Simulation summary

Formula & Space group & Case & Theory & Remark & Result & experimental value \\
\hline
ZrFeAl & Imma & - & r2SCAN & - & nearest neighbours (Fe–Al) 2.57 Å; nearest neighbours (Fe–Fe) 2.57 Å; nearest neighbours (Zr–Fe) 2.96 Å & - \\
Ga$_{3}$Ge & Fm$\bar{3}$m & - & r2SCAN & - & absorption of a small sphere in water (400 to 700 nm) 1.7 μm²/μm³; absorption of a small sphere in water (700 to 1350 nm) 0.76 μm²/μm³ & - \\
SmPtGeBr$_{7}$ & C2/m & - & r2SCAN+rVV10 & - & volume 30.1 Å³ per atom & - \\
C$_{4}$H$_{12}$N$_{2}$O$_{13}$Sr$_{2}$ & P$\bar{1}$ & - & r2SCAN+rVV10 & - & electrons per atom (filled shells, C 2p) 2.5; band centre from the valence band top (filled shells, C 2p) -4.30 eV; electrons per atom (filled shells, O 2p) 4.7; band centre from the valence band top (filled shells, O 2p) -3.12 eV; electrons per atom (filled shells, N 2p) 1.8; band centre from the valence band top (filled shells, N 2p) -8.09 eV & - \\
K3Tl3SnO8 & R-3m & - & r2SCAN & - & calculated least direct gap 1.56 eV; calculated band gap with spin-orbit coupling 1.45 eV & - \\
Sr$_{2}$BiCu$_{3}$O$_{6}$ & P4/mmm & - & r2SCAN & - & electron density of states mass 2.2 m_e; effective density of conduction states at 300 K 8e+19 per cm³; distance to the next conduction band of its spin 0.00 eV; hole mass 5.2 m_e; hole density of states mass 12 m_e; effective density of valence states at 300 K 9.9e+20 per cm³ & - \\
NbS$_{2}$ & R3m & isolated sheet, 4-layer stack & r2SCAN+D3(BJ) & - & cleavage energy 0.59 J/m² & - \\
LaAg2F8 & I422 & - & r2SCAN & - & magnetic moment 0.09 μB per atom & - \\
Nb$_{2}$RhSe$_{6}$ & C2/m & - & r2SCAN+rVV10 & - & mean Bader charge (Rh) 0.11 e; mean Bader charge (Nb) 1.64 e; mean Bader charge (Se) -0.57 e & - \\
La$_{2}$SiO$_{5}$ & C2/c & silicon 2p core state, reference: silicon, in space group 227 & r2SCAN & - & binding energy from the valence band top 98.81 eV; binding energy shift 0.02 eV; initial state part of the shift -1.96 eV; screening part of the shift 1.99 eV & - \\
Sc4V2O9 & P-3c1 & - & HSE06 & - & calculated band gap 2.92 eV & - \\
CrGeIrO$_{6}$ & P4$_{2}$nm & - & r2SCAN+U & - & field gradient's asymmetry (Cr) 0.98; quadrupole coupling size (Cr) 7.03 MHz; highest NQR line (Cr) 4.03 MHz; field gradient Vzz (Ge) 3.00 ×10²¹ V/m²; field gradient's asymmetry (Ge) 0.49 & - \\
chalcopyrite AgInSe$_{2}$ & - & - & HSE06 & - & calculated smallest direct gap 0.873 eV & band gap 1.19 eV (optical transmission edge) \\
Sr$_{3}$MgSi$_{2}$O$_{8}$ & C2/c & - & r2SCAN & - & rms displacement along one axis at 298 K (Sr) 0.091 Å; rms displacement along one axis at 298 K (Mg) 0.074 Å; rms displacement along one axis at 298 K (Si) 0.064 Å; rms displacement along one axis at 298 K (O) 0.097 Å & - \\
Ga$_{2}$AlN$_{2}$P & Imm2 & biaxial ε$_{∥}$ = +1%, (100) plane & HSE06 & - & longest distance from Ga to its first shell of neighbours 2.024 Å; strain normal to the (100) plane -0.479 % & - \\
BaCaAg$_{2}$As$_{2}$ & P$\bar{3}$m1 & - & vdW-DF2 & - & shear modulus (Hill average) 20.58 GPa; Young's modulus (Hill average) 53.09 GPa; elastic constant C11 89.68 GPa; elastic constant C12 39.93 GPa; elastic constant C13 19.74 GPa & - \\
K$_{2}$SrNi(NO$_{2}$)$_{6}$ & Fm$\bar{3}$ & - & r2SCAN+U & - & highest NQR line (N) 4.12 MHz; field gradient Vzz (O) -20.1 ×10²¹ V/m²; field gradient's asymmetry (O) 0.57; quadrupole coupling size (O) 12.5 MHz; highest NQR line (O) 3.54 MHz & - \\
Rh$_{2}$Al$_{8}$Ge & C2/m & - & r2SCAN & - & elastic constant (C44) 63.0 GPa; elastic constant (C55) 73.0 GPa; elastic constant (C66) 60.4 GPa; elastic constant (C25) -6.1 GPa; elastic constant (C35) 3.8 GPa & - \\
Ru$_{2}$O$_{5}$ & C2/c & - & r2SCAN & - & magnetic moment 0.00 μB per atom & - \\
VNiP & Pnma & - & r2SCAN & - & largest spin moment within a sphere 1.28 μB; best other order less best altermagnet -60 meV per magnetic atom & - \\
VRh$_{4}$Zn$_{2}$In & P4/mmm & - & r2SCAN & metallic, and in good metals electrons carry most of the heat & bulk over shear modulus 2.84; longitudinal sound speed 5.37 km/s; transverse sound speed 2.63 km/s; mean sound speed 2.95 km/s; Debye temperature 363 K; minimum lattice thermal conductivity 1.0 W/(m K) & - \\
UCoSbH2 & P63/mmc & - & r2SCAN & - & states at Fermi level with spin-orbit coupling 0.44 per eV per atom & - \\
B2Al4P5As & P3m1 & -0.75% biaxial strain in the (0001) plane & PBEsol & - & calculated band gap 0.32 eV & - \\
Mg$_{13}$HgSi$_{7}$ & R3 & temperature: 300, bands: hse06, carriers: holes, doping: 19 & phonons at Γ and the response to a field (r2SCAN) & - & static permittivity, as AMSET was given it 24.4; polar phonon's effective energy 32 meV & - \\
MnNiPdAl & I$\bar{4}$m2 & - & r2SCAN + SOC & - & orbital moments (spins along c, Ni) 0.039 μB; orbital moments (spins along c, Pd) 0.021 μB; orbital moments (spins along a, Ni) 0.028 μB & - \\
Y$_{2}$PdAuAl$_{4}$ & Amm2 & - & r2SCAN & - & bulk modulus 102 GPa & - \\
Co$_{3}$Sn$_{7}$ & Im$\bar{3}$m & - & PBEsol+DMFT at 600 K with a fixed double counting, paramagnetic & - & paramagnet's gap by DMFT 0.0 eV; mass enhancement by DMFT 1.21; electronic heat capacity coefficient γ by DMFT, per formula unit 13.8 mJ/(mol K²); instantaneous local moment by DMFT 1.378 μB; lasting local moment by DMFT 0.10 μB & - \\
TcPd$_{5}$ & C2/m & - & r2SCAN & - & bulk modulus 184 GPa & - \\
C$_{36}$H$_{36}$Fe$_{2}$O$_{2}$S$_{2}$Sn & P1 & 119Sn Mössbauer parameters & r2SCAN+rVV10 & - & isomer shift against CaSnO3 or SnO2 (Sn) 1.16 mm/s; quadrupole splitting (Sn) -1.16 mm/s; field gradient Vzz (Sn) 12.6 ×10²¹ V/m²; field gradient's asymmetry (Sn) 0.83 & - \\
diopside (CaMgSi$_{2}$O$_{6}$) & - & - & r2SCAN & - & calculated band gap 5.98 eV & - \\
C$_{8}$H$_{20}$Cl$_{4}$N$_{2}$Pb & P2$_{1}$/c & - & r2SCAN shifted to the HSE06 gap + SOC & - & refractive index at long wavelengths 1.75; electronic permittivity 3.06; refractive index at 589 nm 1.80; birefringence at long wavelengths 0.031; birefringence at 589 nm 0.046; Abbe number 17 & - \\
LaCoZn & P$\bar{6}$m2 & - & r2SCAN & doubtful: a missing or small moment may come from starting with too little spin, or none & density of states within about 0.2 eV of the Fermi level 0.786 states/eV per atom; mean Fermi velocity 2.982 10⁵ m/s & - \\